Crystal	Space group	Functional	Result	experiment
tetragonal cesium neptunium selenide Cs2NpSe4	I4/mmm	r2SCAN+rVV10	magnetisation 0.045 T; spin polarisation at Fermi level 100 %	-
trigonal Cr3TeI7	P3m1	r2SCAN+U+rVV10	magnetisation 0.29 T	-
orthorhombic Sc2Cu2Ga intermetallic	Immm	DFT (r2SCAN)	magnetisation 0.085 T; spin polarisation at Fermi level 12 %	-
cubic cesium sodium cadmium fluoride Cs2NaCdF6	Fm-3m	DFT (r2SCAN)	magnetisation 0.066 T; spin polarisation at Fermi level -100 %	-
orthorhombic MnIr6In5 intermetallic	Cmmm	DFT (r2SCAN)	magnetisation 0.29 T; spin polarisation at Fermi level 23 %	-
La4SnCBi	Cmcm	DFT (r2SCAN)	magnetisation 0.025 T; spin polarisation at Fermi level 34 %	-
tetragonal Heusler Pt2MnGa	-	DFT (r2SCAN)	magnetisation 0.87 T; spin polarisation at Fermi level -18 %	-
rhombohedral cesium lithium vanadium fluoride Cs2LiV3F12	R-3	r2SCAN+U	magnetisation 0.25 T	-
trigonal InRhSbO6	P-31c	DFT (r2SCAN)	magnetisation 0.11 T; spin polarisation at Fermi level -100 %	-
cubic Sc12Ni6Sn intermetallic	Im-3	DFT (r2SCAN)	magnetisation 0.046 T; spin polarisation at Fermi level -32 %	-
tetragonal lanthanum manganese nickel phosphide LaMnNiP2	I-4m2	DFT (r2SCAN)	magnetisation 0.54 T; spin polarisation at Fermi level 60 %	-
Ti5Zn4Ga	P4/mmm	DFT (r2SCAN)	magnetisation 0.21 T; spin polarisation at Fermi level 2 %	-
rhombohedral thallium mercury neptunium bromide Tl2HgNpBr6	R3	r2SCAN+rVV10	magnetisation 0.088 T	-
trigonal K2RaMnV2O8	P-3m1	r2SCAN+U	magnetisation 0.27 T	-
hexagonal Hf3CoRhCuAl3	P-6	DFT (r2SCAN)	magnetisation 0.036 T; spin polarisation at Fermi level 8 %	-
cubic lithium cerium fluoride Li6Ce4F19	I23	r2SCAN+U	magnetisation 0.11 T; spin polarisation at Fermi level 100 %	-
tetragonal Y2FeZn intermetallic	P4/mmm	DFT (r2SCAN)	magnetisation 0.23 T; spin polarisation at Fermi level -41 %	-
VO(S2O7)(SO4)	P-1	r2SCAN+rVV10	magnetisation 0.058 T	-
monoclinic thallium actinium plutonium oxide Tl2AcPu3O12	C2/m	r2SCAN+U	magnetisation 0.038 T	-
Gd3YC2Te2	P3m1	DFT (r2SCAN)	magnetisation 0.45 T; spin polarisation at Fermi level 22 %	-
TlCrS2	R3m	DFT (r2SCAN)	magnetisation 0.42 T	TlCrS2 (phase not stated): saturation moment per atom 0.497 μB (powder, 3 K)
monoclinic Y3Ag2In4 intermetallic	C2/m	DFT (r2SCAN)	magnetisation 0.041 T; spin polarisation at Fermi level 26 %	-
VO2(B)	C2/m	r2SCAN+U	magnetisation 0.34 T; spin polarisation at Fermi level 100 %	-
LaAm3N4	Cmmm	DFT (r2SCAN)	magnetisation 1.61 T; spin polarisation at Fermi level 99 %	-
CaAg2PbCl8	P2/m	r2SCAN+rVV10	magnetisation 0.019 T; spin polarisation at Fermi level -32 %	-
EuTi(PO4)2	C2	DFT (r2SCAN)	magnetisation 0.54 T; spin polarisation at Fermi level 100 %	-
tetragonal Fe4CoB2P	I4/mcm	DFT (r2SCAN)	magnetisation 1.44 T; spin polarisation at Fermi level -54 %	Fe4CoB2P (alloy, tetragonal Cr5B3 type, I4/mcm): saturation moment per atom 0.8387 μB (5 K, SQUID magnetometry)
orthorhombic silver neptunium titanium sulfide AgNpTiS4	Imma	DFT (r2SCAN)	magnetisation 0.30 T; spin polarisation at Fermi level 99 %	-
monoclinic rubidium plutonium fluoride RbPuF5	C2/c	DFT (r2SCAN)	magnetisation 0.28 T	-
spinel CuNi2S4	-	DFT (r2SCAN)	magnetisation 0.11 T; spin polarisation at Fermi level 91 %	-
rhombohedral lithium chromium uranium sulfide Li3CrU3S8	R-3m	DFT (r2SCAN)	magnetisation 0.40 T; spin polarisation at Fermi level 100 %	-
NaEuIrH6	F-43m	DFT (r2SCAN)	magnetisation 0.82 T	-